DFT results

[r2SCAN] Hf3Zr3NiBi2 (P-62m): modulus of the zirconium nuclear quadrupole coupling e²Qq/h = 27.6 MHz, frequency of the uppermost Zr NQR line = 7.51 MHz, EFG tensor eigenvalue Vzz for Ni = 5.36 ×10²¹ V/m², asymmetry parameter of the electric field gradient at Ni = 0.00, modulus of the nickel nuclear quadrupole coupling e²Qq/h = 21.0 MHz, frequency of the uppermost Ni NQR line = 10.5 MHz
[r2SCAN+U] Ba2Sr6MnTi7O22 (Cmm2): electron band mass = 0.78 m_0
[r2SCAN] Pd3Au3Zn2 (P-62m): D(EF) = 0.27 per eV per atom
[r2SCAN+rVV10] ErAgTe2 (P-421m): electron band mass = 0.49 m_0
[r2SCAN] Ca2Ni3ZnGe4 (P-4m2): enthalpy of formation = -0.50 eV/atom
[PET-OMat-S (machine-learned potential)] aluminum arsenide: average lattice thermal conductivity at 300 K = 72.50 W m-1 K-1, orientation-averaged phonon thermal conductivity at 300 K for isotopically pure material = 72.50 W m-1 K-1 [observed: thermal conductivity = 0.91 W/(cm K) (zincblende, 300 K)]
[r2SCAN] LaCuSn3 (Cmmm): average La Bader charge = 1.43 e, average Cu Bader charge = -0.38 e, average Sn Bader charge = -0.35 e
[r2SCAN+rVV10] monoclinic gallium telluride (C2/m): slope of Eg versus pressure = -131 meV/GPa, calculated slope of Eg versus the natural logarithm of volume = 2.55 eV, calculated direct-gap volume deformation potential aV = 2.27 eV, bulk modulus under hydrostatic loading = 19.5 GPa [observed: bulk modulus = 30 GPa (lattice constants under pressure)]
[r2SCAN] Bi2FeGaO6 (P1): enthalpy of formation = -1.57 eV/atom
[HSE06] beta-strontium orthosilicate (P21/c), (001) slab, top layer Sr, then O, from the bulk band edges: surface EA = -1.13 eV
[r2SCAN] LaYPt4Ge4 (P4mm): average volume of lanthanum atoms by Bader partitioning = 20.8 Å³, average volume of yttrium atoms by Bader partitioning = 15.9 Å³, average volume of platinum atoms by Bader partitioning = 22.9 Å³, average volume of germanium atoms by Bader partitioning = 15.3 Å³
[HSE06 + SOC] Ga0.875Al0.125N/Al0.9375In0.0625N, pseudomorphic on GaN(0001): Ec(In0.0625Al0.9375N) - Ec(Al0.125Ga0.875N) = 0.826 eV, calculated energy gap of Ga0.875Al0.125N = 3.466 eV, calculated energy gap of Al0.9375In0.0625N = 4.718 eV
[HSE06 + SOC] La2AgGaS5 (Cmc21), electrons: highest power factor normalised by the relaxation time at 300 K = 11 ×10¹⁰ W/(m K² s), highest power factor normalised by the relaxation time at 600 K = 18 ×10¹⁰ W/(m K² s), highest power factor normalised by the relaxation time at 900 K = 26 ×10¹⁰ W/(m K² s)
[r2SCAN+rVV10] amorphous 8.9Ta2O5-16.8ZrO2-2.8La2O3-71.5TeO2 (mol%) (remark: a learned potential made the glass): electronic dielectric constant = 4.38, εs = 20.3
[r2SCAN+rVV10 with HSE06 band edges] vertical Cu2WS4/GaSe heterostructure of monolayers: Ec(Cu2WS4) - Ec(GaSe) = -0.503 eV
[r2SCAN] La5Ga2Ge5 (C2/m): volume per atom = 25.5 A^3/atom
[r2SCAN+D3(BJ)] SnPt2S2Se4 (P3m1), +2.4% uniaxial strain along [1-100]: a-axis lattice constant = 3.761 Å, unit-cell parameter c = 16.32 Å, density = 7.494 g/cm^3, average nearest-neighbor distance = 2.526 Å, minimum first-shell coordination distance d_min of Sn = 2.587 Å, distance from Sn to its farthest first-shell neighbor = 2.700 Å
[r2SCAN] Ca3Au5Zn6 (Pmmn): average volume of calcium atoms by Bader partitioning = 13.7 Å³, average volume of gold atoms by Bader partitioning = 26.7 Å³, average volume of zinc atoms by Bader partitioning = 15.8 Å³
[HSE06] Cu2InAlS4 (I-4), V(Al) center: (0/-) acceptor level above the valence band = 0.52 eV, (0/-) acceptor level below the conduction band = 1.54 eV, (-/2-) double acceptor level above the valence band = 1.02 eV, (-/2-) double acceptor level below the conduction band = 1.05 eV, (2-/3-) triple acceptor level above the valence band = 1.45 eV, (2-/3-) triple acceptor level below the conduction band = 0.62 eV
[r2SCAN+rVV10] TaV3Te8 (P-6m2): μ_0M_s = 0.066 T, electron spin polarisation at εF = 10 %
[r2SCAN] Fe5Co6Rh (Cmmm): average volume of iron atoms by Bader partitioning = 10.9 Å³, average volume of cobalt atoms by Bader partitioning = 11.6 Å³, average volume of rhodium atoms by Bader partitioning = 15.6 Å³
[r2SCAN] Cs2Cu2P6O18·8H2O (P-1): modulus of elasticity in shear = 13.5 GPa, E-modulus = 34.1 GPa, Poisson's ratio (μ) = 0.26, density = 2.81 g/cm^3, bulk modulus under hydrostatic loading = 21.7 GPa, Ranganathan–Ostoja-Starzewski anisotropy index = 0.86
[r2SCAN+rVV10] RbLaS2 (R-3m): average volume of rubidium atoms by Bader partitioning = 28.5 Å³, average volume of lanthanum atoms by Bader partitioning = 21.6 Å³, average volume of sulfur atoms by Bader partitioning = 35.6 Å³
[PBEsol] CaNiPd2 (P4/mmm), (212) slab: surface energy γ = 0.99 J m-2